Computed values

r²SCAN+rVV10 run on LiTlSrCl4 in P21/m, monoclinic finished: calculated E_g^dir (with SOC) = 4.69 eV
r²SCAN run on Sr2La2MgRu3O12 in P21/c, monoclinic finished: magnitude of the La quadrupole coupling constant = 59.4 MHz, highest-frequency La NQR line = 11.9 MHz, principal component of the electric field gradient at the magnesium site = 2.13 ×10²¹ V/m², η_Q(Mg) = 0.10, magnitude of the Mg quadrupole coupling constant = 10.3 MHz, highest-frequency Mg NQR line = 3.07 MHz
r²SCAN run on Ti8C2N5 in P41212, tetragonal finished: net magnetic moment μ = 0.00 μB/atom
r²SCAN+rVV10 run on ruthenium(0001) in contact with Al-ended 211 MAX-structured Ti2AlC(0001) (remark: this method failed its lab check) finished: ideal work of separation (W_sep) = 4.60 J/m^2, adhesion energy W_ad (capped at twice the metal's surface energy) = 4.60 J/m^2, wetting angle = 65 degrees
r²SCAN run on LaMgPd2 in Pmmn, orthorhombic finished: stiffness matrix element C44 = 4.8 GPa, stiffness matrix element C55 = 28.3 GPa, stiffness matrix element C66 = 24.7 GPa
r²SCAN+rVV10 with HSE06 band edges run on barium oxide (100) (Fm-3m)/gold(I) bromide (001) (P42/ncm), coincidence cell 2 finished: barrier height for holes going from BaO to AuBr = 0.731 eV, barrier height for electrons going from AuBr to BaO = 1.45 eV
HSE run on CaCdS2 in P3m1 finished: calculated direct gap E_g^dir = 2.61 eV
r²SCAN+rVV10 with HSE06 band edges run on strontium zirconate (100) (Pm-3m)/tellurium dioxide (101) (P41212) finished: barrier height for holes going from SrZrO3 to TeO2 = 0.05 eV, barrier height for electrons going from TeO2 to SrZrO3 = 0.78 eV
GGA-PBEsol run on ZnGaBi in F-43m, cubic finished: mean atomic volume = 23.5 Å³ per atom
optB86b-vdW run on half-Heusler MnNiSb in F-43m finished: calculated energy gap = 0.00 eV; vs expt.: band gap 0 eV (C1_b half-Heusler, metallic, no gap)
DFT-LDA run on MgPtP in P-6m2 finished: near-Fermi-level density of states (DOS, window half-width ≈ 0.2 eV) = 0.321 states/eV per atom, mean Fermi velocity ⟨v_F⟩ = 8.808 10⁵ m/s
r²SCAN with HSE06 band edges run on Ba2HfO4 in I4/mmm, Hf on Ba's site, in the growth that favours it most finished: formation energy at the VBM for charge state +2 = -4.38 eV
r²SCAN run on B in place of Ge or Si at the interface of Si0.5Ge0.5 on Ge(001), 1.55×10¹⁴ per cm² (remark: the alloy is an ordered stand-in) finished: relative energy (Ge site in bulk-like Si0.5Ge0.5 vs. main interface site) = 0.14 eV, relative energy (Si site in bulk-like Si0.5Ge0.5 vs. main interface site) = 0.12 eV
r²SCAN, quasi-harmonic to first order run on Hf2Se3 in Cc, monoclinic finished: average linear CTE at 300 K (r2SCAN) = 10.3 ×10⁻⁶ K⁻¹, average linear thermal expansion coefficient from 300 to 1000 K calculated with r2SCAN = 10.7 ×10⁻⁶ K⁻¹, average Grüneisen parameter at 300 K (r2SCAN) = 1.29, constant-volume thermal pressure coefficient at 300 K from the r2SCAN functional = 2.27 MPa/K
r²SCAN run on PdPt3Ag2 in P-3m1, trigonal finished: Pd-projected spin moment magnitude from a calculation with spin-orbit coupling = 0.40 μB, net spin moment μ_S from a spin-orbit calculation = 0.69 μB per formula unit
HSE run on Ga4Al3InAs6Sb2 in Cm, monoclinic, uniaxial [100] strain of -1.2% finished: lattice parameter a = 14.15 Å, unit cell dimension b = 8.304 Å, unit-cell edge length c = 8.268 Å, calculated density = 4.871 g cm⁻³, mean nearest-neighbour distance = 2.499 Å, shortest center-to-vertex distance in the Sb coordination polyhedron = 2.586 Å
r²SCAN+rVV10 run on CsAgTiCl6 in P312, trigonal finished: formation enthalpy = -1.72 eV/atom
r²SCAN run on AgPtO3 in Fd-3m, cubic finished: saturation magnetisation μ_0M_s = 0.18 T, spin polarization at E_F = -96 %
r²SCAN run on SrAg2Al2(110) surface in P4/nmm, tetragonal, thickness t = 4.4 Å (remark: doubtful) finished: near-Fermi-level density of states (DOS, window half-width ≈ 0.2 eV) = 0.437 states/eV per atom
GGA-PBE run on iron thiophosphate in C2/m, monoclinic finished: lattice parameter a = 6.000 Å, unit cell dimension b = 10.130 Å, unit-cell edge length c = 7.652 Å, β = 104.75 degrees; vs expt.: a = 5.939, b = 10.296, c = 6.716 Å (monoclinic layered, powder XRD, on the paper's own axes)
r²SCAN run on NbVCo in Imma, orthorhombic finished: number of electrons in occupied 4d states per Nb atom = 4.3, centre of gravity of the occupied Nb 4d states with respect to the Fermi energy = -2.17 eV, number of electrons in occupied 3d states per V atom = 4.0, centre of gravity of the occupied V 3d states with respect to the Fermi energy = -1.98 eV, number of electrons in occupied 3d states per Co atom = 7.8, centre of gravity of the occupied Co 3d states with respect to the Fermi energy = -2.36 eV
r²SCAN shifted to the HSE06 gap+SOC run on Bi2O2S in Pnnm finished: RI (long-wavelength limit) = 3.11, electronic dielectric constant = 9.67, n at 589 nm = 3.68, static electronic birefringence = 0.280, birefringence Δn at 589 nm = 0.544, photon energy at which the direct absorption coefficient reaches 1 μm⁻¹ = 2.10 eV
r²SCAN+rVV10 with HSE06 band edges run on BaSb2F12 in P-1, O on F's site, site 2i at 0.13 0.46 0.85 (remark: further charges may be stable) finished: unpaired electron count at charge +3 = 0.00, unpaired electron count at charge +2 = 1, unpaired electron count at charge +1 = 0.00, unpaired electron count at charge 0 = 1, unpaired electron count at charge -1 = 0.00
BLYP run on NaIn2Cl3 in Immm, orthorhombic (remark: doubtful: it relaxed to a cell whose proportions differ from the given one's by over 8%) finished: mean atomic volume = 32.4 Å³ per atom
r²SCAN run on Fe3Co3Ga2 in Pmmm, orthorhombic finished: number of electrons in occupied 4p states per Ga atom = 2.7, centre of gravity of the occupied Ga 4p states with respect to the Fermi energy = -4.18 eV
r²SCAN+SOC run on ZnS2 in Pa-3, electrons finished: thermopower S with 1e+18 carriers/cm³ at 900 K = -748 μV K⁻¹, thermopower S with 1e+19 carriers/cm³ at 900 K = -550 μV K⁻¹, thermopower S with 1e+20 carriers/cm³ at 900 K = -353 μV K⁻¹, thermopower S with 1e+21 carriers/cm³ at 900 K = -166 μV K⁻¹
r²SCAN run on RhAsSe in P213, -0.75% biaxial strain in the (111) plane (remark: without LO-TO splitting) finished: highest Γ-point phonon frequency = 279 cm^-1
HSE run on MgAlC in R-3m, rhombohedral finished: calculated energy gap = 0.00 eV
r²SCAN+SOC run on LaCo2In in Pmma finished: orbital moment μ_L of In for b-axis magnetisation = 0.000 μB
PBEsol+D3(BJ) run on Ba2Cu3Al in Cm finished: near-Fermi-level density of states (DOS, window half-width ≈ 0.2 eV) = 0.678 states/eV per atom
r²SCAN run on cubic Mn2RhSn finished: net spin moment μ_S from a spin-orbit calculation = 0.26 μB per formula unit
r²SCAN+rVV10 run on GeAsTe glass (atomic ratio Ge:As:Te = 33:9:58) (remark: a learned potential made the glass) finished: harmonic specific heat at 500 K = 0.235 kJ/(kg K), harmonic specific heat at 600 K = 0.236 kJ/(kg K)